DFT results

| formula | method | μ_spin(Co) [Bohr magnetons] | experimental value |
|---|---|---|---|
| trirutile cobalt(II) antimonate | rVV10 | 2.47 | ordered moment 3.3 μB (for Co, give or take 0.2, extrapolated to 0 K, by neutron diffraction) |